formula  symmetry  system  functional  result  experiment
tetragonal KTlSe  P4/nmm  -  r²SCAN  ΔEf -0.83 eV per atom  -
rhombohedral Li2NbBiO6  R3  -  LDA  static relative permittivity 19.2  -
A15 V3Ir  -  -  PBE  ΔEf -0.50 eV per atom  -
tetragonal Co8Ge  I4/mmm  -  r²SCAN  ρ 9.02 g/cm3; energy of cohesion 4.61 eV per atom; electronic DOS g(EF) 0.64 per eV per atom  -
tetragonal YTe5  P4/nmm  -  PBE  cell volume per atom 34.0 Å³ per atom  -
tetragonal GeSiO4  I-4  -  PBE  electron effective mass m* 0.57 m0  -
wurtzite ZnSe  P63mc  at 2 GPa  PBE  hole effective mass mh* harmonically averaged over directions 0.272 m0  ZnSe (phase not stated) at ambient pressure: hole mass 0.6 m_e (300 K, zincblende and wurtzite not distinguished)
β-SnS  -  -  derived from perturbation theory for the dielectric response (r²SCAN)  refractive index for light polarised along the slowest principal axis 4.51; mean Born effective charge Z* of tin 4.50 e  -
SrPd3Ga2  P6/mmm  -  r²SCAN  cell volume per atom 18.5 Å³ per atom  -
tetragonal U2O2Te  I4/mmm  -  r²SCAN+rVV10  ρ 10.50 g/cm3; energy relative to competing phases -65 meV per atom; energy of cohesion 6.72 eV per atom  -
cubic Zr8H9  Fm-3m  -  r²SCAN  magnetization M 0.00 Bohr magnetons per atom  -
monoclinic Zn(HCO2)(OH)  Cc  -  r²SCAN  ρ 3.01 g/cm3; energy relative to competing phases 126 meV per atom; energy of cohesion 4.30 eV per atom  -
orthorhombic BiHgO2Br  Pbcn  start: r²SCAN  GW (G0W0@r²SCAN)  calculated energy gap 3.08 eV  -
ZnS2O7  C2  -  r²SCAN  calculated energy gap 5.44 eV  -
Hf4Sb2H  I4/mmm  -  r²SCAN  ΔEf -0.49 eV per atom  -
bismuth in the (001) face of silicon at +4 percent strain with the antimony chemical potential set to Δμ = −0.25 eV  -  -  VASP (PBE)  specific surface energy 0.516 J/m^2; chemical potential for surface clearing -1.01 eV; distance to the nearest boundary in the phase diagram 0.62 eV; ΔE (segregation) -1.30 eV  -
tetragonal CsMnAs  P4/nmm  -  r²SCAN+rVV10  magnetization M 0.00 Bohr magnetons per atom  -
rutile TiO2  P42/mnm  -  PBEsol  average high-frequency dielectric constant 7.957; mean long-wavelength refractive index 2.821  electronic permittivity 7.37 (rutile, weighted mean over directions), refractive index 2.76 (rutile, powder, pigment)
orthorhombic Y2FeMoO7  Imma  u: 6.8, double counting: following, kelvin: 600  PBEsol+DMFT at 600 K with U = 6.8 eV, paramagnetic  PM-state E_gap (DMFT) 0.0 eV; largest long-lived local moment of the paramagnet along a single axis from dynamical mean-field theory 4.5 μB; largest single-axis instantaneous local moment from dynamical mean-field theory 4.59 μB  -
hexagonal TaHS2  P6_3/mmc  temperature: 300, bands: hse06, carriers: holes, doping: 19  AMSET (r²SCAN's bands fitted to HSE06's, with spin-orbit coupling)  hole POP scattering rate at 300 K (undoped crystal) 9.8 per ps; S (AMSET, p = 10¹⁹ cm⁻³, T = 300 K) 407 uV/K  -
tetragonal Cs2CdI4  P4/nbm  -  r²SCAN+rVV10  cell volume per atom 45.6 Å³ per atom  Cs2CdI4 (P21/m): volume 48.66 Å³/atom (295 K, diffraction)
Rb3BrF2  Immm  -  r²SCAN  Fröhlich coupling constant for electrons 4.57; electron Fröhlich polaron binding energy E_pol 114.3 meV; Fröhlich αh 11.75; average LO phonon energy 23 meV; high-frequency dielectric constant ε∞ used in the polaron model 2.18; ε_static (polaron model input) 5.5  -
breithauptite (NiSb)  P6_3/mmc  -1.5% [0001] uniaxial strain  SevenNet-l3i5 (machine-learned potential)  min. optical phonon freq. at Γ (imag. as negative) 104.6 1/cm  -
orthorhombic Fe5Se6  C222  -  HSE06  calculated direct gap Eg^dir 2.13 eV  -